monoclinic LiGa(BO$_{3}$)(OH)·H$_{2}$O (space group Cc) was studied in r²SCAN+rVV10, where its elastic constant C$_{44}$ equals 8.6 GPa, its elastic constant C$_{55}$ equals 10.8 GPa, its elastic constant C$_{66}$ equals 43.3 GPa, its elastic constant C$_{15}$ equals -3.2 GPa, its elastic constant C$_{25}$ equals -1.8 GPa and its elastic constant C$_{35}$ equals -2.8 GPa.
tetragonal ScPd$_{9}$In$_{2}$ (space group P4/mmm) was studied in DFT-r2SCAN, where its average volume per atom equals 15.9 Å^3/atom.
Li3AlH6 (space group P21/c) was studied in r²SCAN+SOC, where its hole-band spin splitting equals 0.00 meV, its spin-splitting parameter α of the valence band equals 0.00 eV Å, its conduction band spin-splitting energy equals 0.00 meV and its spin-splitting coefficient α$_{CB}$ equals 0.00 eV Å.
Within HSE06+SOC, valence-band holes in orthorhombic ZrOsSi (space group Pnma) is found to have an absolute Seebeck coefficient S(T = 300 K) at doping level N = 1e+18 cm⁻³ of 75 uV/K, an absolute Seebeck coefficient S(T = 300 K) at doping level N = 1e+19 cm⁻³ of 106 uV/K, an absolute Seebeck coefficient S(T = 300 K) at doping level N = 1e+20 cm⁻³ of 52 uV/K and an absolute Seebeck coefficient S(T = 300 K) at doping level N = 1e+21 cm⁻³ of 57 uV/K.
monoclinic KCeAgTe$_{3}$ (space group P2$_{1}$/m) was studied in r²SCAN+rVV10 shifted to the HSE06 gap, where its long-wavelength index of refraction equals 3.02, its electronic dielectric constant equals 9.11, its refractive index at 589 nm equals 2.98, its Δn (long-wavelength limit) equals 0.447, its double refraction for 589 nm light equals 0.398 and its photon energy hν at the 1 per micron onset of direct absorption equals 0.82 eV.
Within r²SCAN+rVV10, tetragonal AuGaTe$_{2}$ (space group I$\bar{4}$2d) is found to have a bulk modulus B of 57 GPa.
Valence-band holes in trigonal SrMg$_{2}$Bi$_{2}$ (space group P$\bar{3}$m1) was studied in r²SCAN+SOC (remark: The undoped crystal's own electrons and holes change the coefficient by 10 μV/K or more up to 10¹⁸ per cm³ at 600 K and up to 10¹⁹ at 900 K, and the second set's often at heavier doping and lower temperature too. Those values hang on the gap, and on giving electrons and holes the same relaxation time. r2SCAN usually makes a gap too narrow. HSE06 gives these bands a gap of 0.50 eV), where its absolute Seebeck coefficient S(T = 600 K) at doping level N = 1e+18 cm⁻³ equals 462 uV/K, its absolute Seebeck coefficient S(T = 600 K) at doping level N = 1e+19 cm⁻³ equals 290 uV/K and its absolute Seebeck coefficient S(T = 600 K) at doping level N = 1e+20 cm⁻³ equals 121 uV/K.
Within DFT-r2SCAN, ScZrGa4 (space group Immm) is found to have a Bader volume averaged over Sc sites of 11.8 Å^3, a Bader volume averaged over Zr sites of 16.0 Å^3 and a Bader volume averaged over Ga sites of 19.2 Å^3.
The (110) surface of MgScHfFe (space group P4mm) (6.5 Å film) was studied in HSE12+SOC, where its calculated bandgap energy equals 0.00 eV.
Within DFT-r2SCAN, Cr2Fe (space group P-3m1) (at 2.5 GPa) (remark: doubtful) is found to have a lowest optical phonon frequency at Γ (imaginary shown as negative) of 189.1 cm⁻¹.
Within DFT-r2SCAN, CaCuScS3 (space group P21/m) is found to have an elastic constant C$_{46}$ of 2.8 GPa.
Within DFT-r2SCAN, neutral Al on the Ga site (AlGa) (site 3 of 3) in monoclinic Ga$_{3}$AlNAs$_{3}$ (space group Pm) (32-atom host supercell, chemical potentials taken from the elemental phases) is found to have an E$_{form}$ of -0.72 eV.
Cl on O's site in stibioclaudetite (SbAsO3) (space group P21/c) (site 4e at 0.02 0.59 0.67, in the growth that favours it most) was studied in r²SCAN+rVV10 with HSE06 band edges (remark: further charges may be stable), where its formation energy in the +1 charge state with the Fermi level at the valence band maximum equals -0.88 eV, its formation energy in the 0 charge state with the Fermi level at the valence band maximum equals 2.50 eV and its formation energy in the -1 charge state with the Fermi level at the valence band maximum equals 5.17 eV.
SrCaAu2Ga2 (space group P-3m1) (+1.5% uniaxial strain along [1-100]) was studied in DFT-HSE06 (remark: without LO-TO splitting), where its ω$_{max}$(Γ) equals 207 cm⁻¹.
Within r²SCAN+rVV10, rhombohedral Tl$_{4}$Ce$_{3}$S$_{8}$ (space group R$\bar{3}$m) is found to have an enthalpy of formation of -1.31 eV/atom.
Within r²SCAN+rVV10, monoclinic C$_{4}$H$_{4}$N$_{8}$ (space group P2$_{1}$/c) is found to have a CBM effective mass of 5.90 mₑ.
Within r²SCAN with HSE06 band edges, a native O interstitial (O$_\text{i}$) in tetragonal Li$_{5}$TlO$_{4}$ (space group P4$_{2}$/nmc) (in the growth regime where the defect forms most readily) is found to have a defect formation energy at mid-gap of 2.11 eV.
Within DFT-r2SCAN, monoclinic Na$_{5}$SnP$_{3}$ (space group P2$_{1}$/c) (T = 300 K) is found to have a cubic-to-harmonic force ratio in percent at classical thermal displacements of 24, a 100 × τ$_{4ph}$⁻¹/τ$_{total}$⁻¹ for heat-carrying modes of 19 and a coherences' conductivity κ$_{C}$ as a percentage of total lattice thermal conductivity of 41.
monoclinic CsTiSnBr$_{6}$ (space group C2) was studied in r²SCAN+U+rVV10, where its magnitude of m$_{s}$(Ti) with SOC equals 0.88 Bohr magnetons and its total spin mag. moment incl. SO coupling equals 1.00 μB per formula unit.
Within rVV10, β-InSe (uniaxially strained by +2% along [1$\bar{1}$00], zero transverse strain) is found to have a calculated bandgap energy of 0.00 eV. Experiment gives InSe (P63/mmc) a band gap of 1.34 eV (as the energy of the lowest free exciton, at 17 K, by optical absorption, on a single crystal).
a tetragonal LaNiBN(100) slab (space group P4/nmm) (LaNiBN-terminated, with LaNiBN beneath) was studied in DFT-r2SCAN, where its γ$_{surf}$ equals 1.65 J m⁻².
Within r²SCAN+rVV10, NaH(100)/Sc$_{2}$O$_{3}$(100) is found to have an ideal work of separation of 1.19 J m⁻², a minimum interfacial distance of 1.98 angstrom and an interface dipole of -0.404 eV.
orthorhombic CuSi$_{2}$P$_{3}$ (space group Imm2) (P = 9 GPa) was studied in DFT-r2SCAN, where its lowest optical phonon frequency at Γ (imaginary shown as negative) equals 82.28 cm⁻¹, its directionally averaged lattice thermal conductivity κ$_{L}$ at 300 K equals 35.76 W/(m K) and its Tr(κ$_{L}$)/3 at 300 K with zero isotopic mass variance equals 36.42 W/(m K).
orthorhombic Ti$_{2}$Al (space group Cmcm) (at the lattice parameters of V$_{2}$Al) was studied in r²SCAN+D3(BJ), where its mean density of states in a window of roughly ±0.2 eV centred on E$_{F}$ equals 0.884 states/eV per atom, its degree of spin polarisation around E$_{F}$ equals -19.51 % and its maximum local spin moment equals 0.865 Bohr magnetons.
Within HSE06+D3, rhombohedral Bi$_{2}$TeS$_{2}$ (space group R3m) is found to have an average volume per atom of 26.9 Å^3/atom.
Within MACE-MPA-0 (machine-learned potential), monoclinic LaLuTa$_{2}$O$_{8}$ (space group C2) is found to have a VRH shear modulus G of 60.57 GPa, a Young's modulus (Voigt–Reuss–Hill average) of 159.3 GPa, a Poisson's ratio (Voigt–Reuss–Hill average) of 0.315, an isotropic aggregate V$_{P}$ of 5.118 km s⁻¹, a shear sound speed (polycrystalline) of 2.660 km s⁻¹ and a Debye temperature Θ$_{D}$ from the average sound velocity of 377.0 K.
Within r²SCAN+rVV10, Sr2CuAl7 (space group P-4m2) is found to have a bulk modulus B of 63 GPa.
cubic KAg$_{3}$ZrS$_{4}$ (space group P$\bar{4}$3m) was studied in r²SCAN+rVV10, where its hull distance equals 75 meV per atom, its cohesion energy equals 4.07 eV/atom and its crystallographic density D$_{x}$ equals 4.01 g/cc.
orthorhombic Hf$_{2}$Nb$_{3}$MoN$_{6}$ (space group Amm2) was studied in DFT-HSE06, where its mean density of states in a window of roughly ±0.4 eV centred on E$_{F}$ equals 0.252 states/eV per atom.
Within r²SCAN+rVV10, Ba2AuSi (space group R3m) is found to have a calculated bandgap energy of 0.00 eV.
monoclinic SrAgBiTe$_{3}$ (space group P2$_{1}$/m) was studied in r²SCAN+rVV10, where its enthalpy of formation equals -0.78 eV/atom.
Y3Cu2Al9 (space group Immm) was studied in DFT-r2SCAN, where its calculated bandgap energy equals 0.00 eV.